Q: What does LDA give for orthorhombic cobalt ferrite (CoFe<sub>2</sub>O<sub>4</sub>) (Imma) (remark: in the model cell's axes, which needn't be the real crystal's)?
A: The elastic constant C11 is 343 GPa, the elastic constant C12 is 198 GPa, the elastic constant C13 is 209 GPa, the elastic constant C33 is 346 GPa, the elastic constant C44 is 65.5 GPa and the elastic constant C66 is 57.8 GPa.

Experiment gives YS (Fm-3m) a C11 of 250 GPa.
Task: estimate the rVV10 result for rocksalt yttrium monosulfide.
Answer: elastic constant C11 228 GPa

Task: estimate the PET-OMat-S (machine-learned potential) result for Cu2SnSb2 (R-3m).
Answer: elastic constant C11 82.52 GPa, elastic constant C12 40.40 GPa, elastic constant C13 61.68 GPa, elastic constant C33 76.60 GPa and elastic constant C44 20.11 GPa

Q: What does SevenNet-0 (machine-learned potential) give for BaHgCu2P2 (P-3m1) (remark: doubtful: it relaxed to a cell whose proportions differ from the given one's by over 8%)?
A: The elastic constant C11 is 105.6 GPa, the elastic constant C12 is 63.64 GPa, the elastic constant C13 is 42.71 GPa, the elastic constant C33 is 60.20 GPa and the elastic constant C44 is -75.74 GPa.

Task: estimate the r2SCAN result for orthorhombic potassium cyanide (Pmmn) (remark: in the model cell's axes, which needn't be the real crystal's).
Answer: elastic constant C11 28.5 GPa, elastic constant C12 4.1 GPa, elastic constant C13 20.4 GPa and elastic constant C33 39.2 GPa

Q: What does PET-OMAD-S (machine-learned potential) give for tetragonal AlGa<sub>3</sub>Sr (I4mm)?
A: The elastic constant C11 is 62.21 GPa, the elastic constant C12 is 49.48 GPa, the elastic constant C13 is 38.06 GPa, the elastic constant C33 is 100.8 GPa and the elastic constant C44 is -20.24 GPa.

Q: What does PET-OMat-S (machine-learned potential) give for tetragonal Mo<sub>3</sub>Zr<sub>4</sub> (I4/mmm)?
A: The elastic constant C11 is 197.6 GPa, the elastic constant C12 is 79.73 GPa, the elastic constant C13 is 81.85 GPa, the elastic constant C33 is 147.5 GPa and the elastic constant C44 is -201.2 GPa.

Task: estimate the rVV10 result for PbCdTe2 (P3m1) (remark: doubtful: the cell is unstable against strain in DFT).
Answer: elastic constant C11 36.54 GPa, elastic constant C12 28.16 GPa, elastic constant C13 14.63 GPa, elastic constant C33 55.71 GPa and elastic constant C44 -1.62 GPa